According to DFT-r2SCAN, cubic NiZr6Cl15 (nickel zirconium chloride) [Im-3m, #229] has a free-carrier plasma frequency of 1.00 eV, an rms Fermi velocity ⟨v_F²⟩^(1/2) of 1.46 ×10⁵ m/s, an electrical resistivity times electron MFP of 75.1 ×10⁻¹⁶ Ω m² and a spin polarization of the current of 98 %.
According to r2SCAN+rVV10, the Os(0001)/CdO(100) interface, lattice match 2 has a d_min (film–substrate) of 2.21 angstrom and an interface dipole barrier of 1.68 eV.
In the lab, CdAs2 (I4122) shows a band gap of 0.99 eV (300 K, optical absorption). At the DD-r2SCANH level, tetragonal CdAs2 (cadmium arsenide) [I4122, #98] shows a calculated band gap of 1.0 eV.
At the DFT-r2SCAN level, rhombohedral C2S2Ti3 [R-3m, #166] shows a magnetization M of 0.0 μ_B/atom.
According to r2SCAN+rVV10, monoclinic NdSmBr3 (neodymium samarium bromide) [C2/m, #12] has a VB1–VB2 splitting of 0.21 eV.
According to r2SCAN + SOC, orthorhombic TiV2Co intermetallic [Immm, #71] has a m_orb(V) for M ∥ a of -0.003 μB and an orbital moment μL of V for spins parallel to the c axis of -0.001 μB.
According to DFT-r2SCAN, monazite O4PSm has an average volume of samarium atoms by Bader partitioning of 14.7 Å^3, an average volume of phosphorus atoms by Bader partitioning of 2.7 Å^3 and an average volume of oxygen atoms by Bader partitioning of 13.5 Å^3.
At the DFT-r2SCAN level, CdNiIO6 [P-31c] shows a 4d-projected electron count per Cd site in the occupied bands of 9.9, a Cd 4d-band center vs. VBM (occupied states) of -6.93 eV, a 3d-projected electron count per Ni site in the occupied bands of 8.1, a Ni 3d-band center vs. VBM (occupied states) of -2.62 eV, a 5p-projected electron count per I site in the occupied bands of 1.4 and an I 5p-band center vs. VBM (occupied states) of -7.19 eV.
At the DD-RSH-CAM level, cubic PdTl2F6 (palladium thallium fluoride) [Fm-3m, #225] shows a calculated band gap of 4.8 eV.
According to r2SCAN + SOC, p-type carriers in orthorhombic BaLaCuS3 (barium lanthanum copper sulfide) [Pnma, #62] (remark: The undoped crystal's own electrons and holes change the coefficient by 10 μV/K or more up to 10¹⁸ per cm³ at 900 K, and the second set's often at heavier doping and lower temperature too. Those values hang on the gap, and on giving electrons and holes the same relaxation time. r2SCAN usually makes a gap too narrow) has a thermopower at 900 K for a doping level of 1e+18 cm⁻³ of 727 uV/K, a thermopower at 900 K for a doping level of 1e+19 cm⁻³ of 602 uV/K, a thermopower at 900 K for a doping level of 1e+20 cm⁻³ of 406 uV/K and a thermopower at 900 K for a doping level of 1e+21 cm⁻³ of 217 uV/K.
At the DFT-r2SCAN level, monoclinic MgTi2O5 (magnesium titanium oxide) [P21, #4] shows a frequency of the highest polar LO mode of 897 1/cm.
According to DFT-r2SCAN, tetragonal BaRh2GaGe (barium rhodium gallium germanide) [I4mm, #107] has a calculated band gap of 0.0 eV.
At the DFT-r2SCAN level, tetragonal CuGaCl4 (copper gallium chloride) [I-4, #82] shows a magnetization M of 0.0 μ_B/atom.
At the DFT-r2SCAN level, the (001) facet of monoclinic Pd5Ge (palladium germanide) [C2/m, #12] (terminated by Pd over Ge) shows a work function Φ of 4.7 eV.
According to r2SCAN+rVV10 with HSE06 band edges, I_Se in monoclinic InSe [C2/m, #12] (optimal growth conditions for forming the defect) has a formation energy at the VBM for charge state +1 of -0.25 eV and a formation energy at the VBM for charge state 0 of 1.31 eV.
At the r2SCAN+rVV10 level, triclinic BiCuVO6 (bismuth copper vanadium oxide) [P-1, #2] shows a volume per atom of 13 Å3/atom.
At the DFT-HSE06 level, Al_Ge in tetragonal As4Be2GeSn [I-4, #82] shows a (1-/0) charge transition level above the VBM of 0.03 eV and a (1-/0) charge transition level below the CBM of 1.28 eV.
At the DFT-r2SCAN level, orthorhombic HfNbSi2 (hafnium niobium silicide) [Pmc21, #26] shows a volume per atom of 16 Å3/atom.
At the r2SCAN+rVV10 shifted to the HSE06 gap level, Pb3SnBr8 [R-3m] shows a photon energy at which the direct absorption coefficient reaches 1 μm⁻¹ of 3.36 eV, a calculated absorption onset energy minus bandgap of 0.48 eV, a photon energy at which the direct absorption coefficient reaches 10 μm⁻¹ of 4.25 eV, a direct-transition absorption coefficient α(589 nm) of 0.00 per μm and an ideal solar conversion efficiency of a 0.5 micron thick PV cell without phonon-assisted absorption of 2.8 %.
At the DFT-r2SCAN level, S_Br in tetragonal Fr2LuAgBr6 (francium lutetium silver bromide) [I4/mmm, #139] (1/18 substitution) shows a net spin magnetisation per cell of 1 μB and a maximum spin magnetic moment on a single atom of 0.578 μB.
According to DFT-r2SCAN, the (112) facet of tetragonal Fe8Co3Pt intermetallic [I4/mmm, #139] has a work function Φ of 4.1 eV.
At the r2SCAN + SOC level, free carriers (electrons) in monoclinic Sr3P14 (strontium phosphide) [P21/c, #14] shows a thermopower at 300 K for a doping level of 1e+18 cm⁻³ of -650 uV/K, a thermopower at 300 K for a doping level of 1e+19 cm⁻³ of -452 uV/K, a thermopower at 300 K for a doping level of 1e+20 cm⁻³ of -256 uV/K and a thermopower at 300 K for a doping level of 1e+21 cm⁻³ of -79 uV/K.
According to r2SCAN+rVV10 with HSE06 band edges, the CaS(100)/Ca4P2O(001) heterojunction has a valence band offset of CaS with respect to Ca4P2O of -1.50 eV and a conduction band offset of CaS with respect to Ca4P2O of -0.136 eV.
According to r2SCAN+rVV10, triclinic C17H13ClCuN4O4 [P-1, #2] has an energy above the ground-state hull of 300 meV per atom, a cohesive energy Ec of 5.10 eV/atom and a density ρ of 1.81 g/cm^3.